Compound & Method & Average volume per atom [Å³/atom] & observed \\
\hline
rock-salt HfN & LDA & 11 & volume = 11.53 Å³/atom (diffraction) \\